{"compound": "BaLaRh4", "space_group": "F-43m", "method": "DFT (r2SCAN)", "volume [Å³/atom]": 19}
{"compound": "K2CdSnS4", "space_group": "I-4", "method": "SCAN+rVV10", "volume [Å³/atom]": 28}
{"compound": "Pd2B", "space_group": "Pnnm", "system": "biaxially strained by -1.2% in the (100) plane", "method": "DFT (PBEsol)", "volume [Å³/atom]": 12, "expt.": "unstrained Pd2B (Pnnm): volume = 12.47 Å³/atom (diffraction)"}
{"compound": "A15 V3Pt", "space_group": "Pm-3n", "method": "DFT (PBEsol)", "volume [Å³/atom]": 13, "expt.": "volume = 13.95 Å³/atom (diffraction)"}
{"compound": "GdHg8P15", "space_group": "P3m1", "method": "r²SCAN+rVV10", "volume [Å³/atom]": 23}
{"compound": "CuF2", "space_group": "I4/mmm", "method": "CHGNet 0.3.0 (machine-learned potential)", "remark": "not the ground state", "volume [Å³/atom]": 11, "expt.": "CuF2 (P21/c): volume = 11.45 Å³/atom (diffraction)"}
{"compound": "ScRhCoCd", "space_group": "Imm2", "method": "PET-OMat-S (machine-learned potential)", "volume [Å³/atom]": 16}
{"compound": "PdPt2NiSiGe", "space_group": "P3m1", "system": "(3+3) SL", "method": "DFT (PBEsol)", "volume [Å³/atom]": 14}